Au(001)–YF₃(010) (β-YF3 structure) interface by r2SCAN+rVV10 => interface spacing 2.70 angstrom
P3̄m1 Sc₂C(0001) on Fddd RuGa₂(111) by r2SCAN+rVV10 => closest atomic contact across the interface 2.66 angstrom, interface dipole -0.36 eV
La3Co2B2N3 (space group I4/mmm), (110) surface, ending in 2 Co over La3B2N3 and, on the other side, ending in La3B2N3 over 2 Co by r2SCAN => mean surface excess energy per unit area 1.24 J/m2, average isotropic surface stress (positive = tensile) 2.0 N/m
CoCuAl2 (space group P4/mmm) by r2SCAN => lowest q = 0 optical phonon frequency ν_opt (minus sign if imaginary) 162.5 cm^-1
CuBO₂ (space group I4̄2d, #122), conduction-band electrons by HSE06 with spin–orbit coupling => thermopower S with 1e+18 carriers/cm³ at 600 K -498 μV K⁻¹, thermopower S with 1e+19 carriers/cm³ at 600 K -303 μV K⁻¹, thermopower S with 1e+20 carriers/cm³ at 600 K -128 μV K⁻¹
Sr₂TeF₂ (space group I4/mmm, #139) by r2SCAN+rVV10 => computed energy band gap 2.80 eV
LuPdIn (space group P6̄2m, #189) by r2SCAN => formation energy from the elements -0.86 eV atom⁻¹
Heusler TiCo₂Ga by r2SCAN => magnetic moment 0.26 μ_B/atom; vs observed: saturation moment per atom = 0.1875 μB
CaSc₄Al₅ (space group P4/mmm, #123) by r2SCAN => density of states at the Fermi level 0.43 per eV per atom
LaGa₃Ge (space group Cmcm, #63) by r2SCAN (remark: elastically unstable) => elastic stiffness C11 126 GPa, elastic stiffness C12 53.7 GPa, elastic stiffness C13 42.2 GPa, elastic stiffness C22 85.4 GPa, elastic stiffness C23 45.8 GPa, elastic stiffness C33 86.9 GPa
Sr₂Rh₉B₆ (space group P6/mmm, #191) by r2SCAN => Bader volume averaged over Sr sites 17.0 Å³, Bader volume averaged over Rh sites 17.3 Å³, Bader volume averaged over B sites 7.7 Å³
Tm₅Pd₂In₄ (space group Pbam, #55) by r2SCAN => minimum thulium–palladium bond distance d_min 2.78 angstrom, minimum palladium–indium bond distance d_min 2.91 angstrom, minimum thulium–indium bond distance d_min 3.16 angstrom